First-principles data

amorphous In74Hf21Sn5 oxide by r2SCAN+rVV10 (remark: a learned potential made the glass; this method failed its lab check; its conductivities tend to be low) → Allen-Feldman thermal conductivity (600 K) 0.908 W/(m K)
NbSnS4 (C2/m) by r2SCAN+D3(BJ) → formation energy -0.84 eV per atom
AgGaTe2 (I-42d) by DD-RSH-CAM → theoretical band gap by DD-RSH-CAM 1.54 eV [observed: band gap = 1.15 eV]
Rh2CuZn3 (Cmmm) by r²SCAN → interband ε2 (0.5 eV) 29, interband ε2 (0.75 eV) 31, interband ε2 (1 eV) 31, interband ε2 (1.25 eV) 31, interband ε2 (1.5 eV) 26, interband ε2 (2 eV) 19